Simulation summary

formula  space group  case  theory  remark  result  measured
hexagonal LaInO<sub>3</sub>  P6<sub>3</sub>/mmc  ε_[11-20] = -1%, uniaxial  DFT-r2SCAN  -  c 12.37 Å; mass density 6.401 g cm⁻³; avg. NN distance r<sub>NN</sub> 2.171 Å; shortest La nearest-neighbour distance 2.427 Å; longest La–neighbour distance in the first coordination sphere 2.436 Å; average lateral strain 0.350 %  -
trigonal BaSrSeSO<sub>8</sub>  P3m1  +0.5% (10-10) biaxial strain  DFT-r2SCAN  -  c 8.076 Å; mass density 3.586 g cm⁻³; avg. NN distance r<sub>NN</sub> 1.740 Å; shortest Se nearest-neighbour distance 1.639 Å; longest Se–neighbour distance in the first coordination sphere 1.641 Å; perpendicular strain ε<sub>⊥</sub> along the (10-10) normal -0.490 %  -
rhombohedral Cd<sub>4</sub>SSe<sub>2</sub>Te  R3m  +1% (10-10) biaxial strain  DFT-r2SCAN  -  c 43.27 Å; mass density 5.359 g cm⁻³; avg. NN distance r<sub>NN</sub> 2.646 Å; shortest Cd nearest-neighbour distance 2.547 Å; longest Cd–neighbour distance in the first coordination sphere 2.841 Å; perpendicular strain ε<sub>⊥</sub> along the (10-10) normal -1.060 %  -
tetragonal Pt<sub>5</sub>CuP  P4/mmm  ε_[100] = -2.4%, uniaxial  DFT-r2SCAN  -  c 6.978 Å; mass density 17.14 g cm⁻³; avg. NN distance r<sub>NN</sub> 2.506 Å; shortest Cu nearest-neighbour distance 2.727 Å; longest Cu–neighbour distance in the first coordination sphere 2.817 Å; average lateral strain 1.049 %  -
tetragonal Y<sub>2</sub>Hg<sub>2</sub>In  P4/mbm  -4.5% (100) biaxial strain  DFT-r2SCAN  -  c 3.875 Å; mass density 9.344 g cm⁻³; avg. NN distance r<sub>NN</sub> 2.941 Å; shortest In nearest-neighbour distance 2.958 Å; longest In–neighbour distance in the first coordination sphere 3.330 Å; perpendicular strain ε<sub>⊥</sub> along the (100) normal 6.304 %  -
tetragonal CaMgSi<sub>2</sub>Al  I-4m2  -  DFT-r2SCAN  doubtful: two programs disagree under PBEsol  c 11.10 Å  -
BaMnGe  P4/nmm  -2% biaxial strain in the (100) plane  DFT-r2SCAN  doubtful: this method may have relaxed the cell to another structure than the given one  c 9.870 Å; mass density 4.752 g cm⁻³  unstrained BaMnGe (P4/nmm): a = 4.521, c = 7.906 Å (diffraction)
tetragonal Li<sub>10</sub>SiP<sub>2</sub>Se<sub>12</sub>  P4<sub>2</sub>mc  ε_[100] = -0.5%, uniaxial  DFT-HSE06  -  c 13.27 Å; mass density 3.280 g cm⁻³; avg. NN distance r<sub>NN</sub> 2.351 Å; shortest P nearest-neighbour distance 2.189 Å; longest P–neighbour distance in the first coordination sphere 2.217 Å; average lateral strain 0.164 %  -